MoMnSr₂O₆ [I4/m] by hybrid DFT (HSE06) -> sizes of the largest moments within atomic spheres (Mn) 3.34 μB, sizes of the largest moments within atomic spheres (Mo) 0.48 μB [experiment: MoMnSr2O6 (P21/c): ordered moment 4.17 μB (for Mn, 1.8 K, neutron powder diffraction)]
SrGeF [R-3m] by DFT (r2SCAN) -> hole mass (in the ab plane) 3.0 m_e, hole mass (along c) 0.51 m_e
ordered Ba₀.₅Sr₀.₅PbSe₂ [P2/m] by DFT (r2SCAN) -> formation energy -1.51 eV/atom
Ni3In2Sb [P6/mmm] by DFT (r2SCAN) -> magnetic moment 0.00 μB/atom
Sc₂La₂Si₂C [I4/mmm] by DFT (r2SCAN) -> states at the Fermi level 0.084 per eV per atom
In₂B₂PSb₃ [R3m] by DFT-PBEsol -> lowest optical phonon at the zone centre (negative if imaginary) 23.28 cm⁻¹
WSr₂O₅ [Pnma], electrons as charge carriers by HSE06 + SOC -> Seebeck coefficient at 600 K (doping 1e+18 per cm³) -722 μV/K, Seebeck coefficient at 600 K (doping 1e+19 per cm³) -524 μV/K, Seebeck coefficient at 600 K (doping 1e+20 per cm³) -324 μV/K, Seebeck coefficient at 600 K (doping 1e+21 per cm³) -120 μV/K
Ni₂PdTa [P4/mmm] by PBEsol+DMFT -> largest lasting moment of a d shell in the paramagnet 0.088 μB, largest instantaneous moment of a d shell 1.034 μB, mass enhancement of the quasiparticles 1.146
antifluorite Na₂Se [Fm-3m], Cu at an interstitial site, optimal growth conditions for forming the defect by r2SCAN+rVV10 with HSE06 band edges (remark: further charges may be stable) -> formation energy with Fermi level in mid gap 1.76 eV
ordered Ti₂Sn₀.₅Ge₀.₅N [P-6m2] by DFT (r2SCAN) -> absorption of a small sphere in water (400 to 700 nm) 16 μm²/μm³, absorption of a small sphere in water (700 to 1350 nm) 6.2 μm²/μm³
L12 Cu₃Pd by optB86b-vdW -> formation energy -0.10 eV/atom
MnCdCsCl₆ [C2] by r2SCAN+U+rVV10 -> energy above hull 59 meV/atom, density 3.01 g/cm³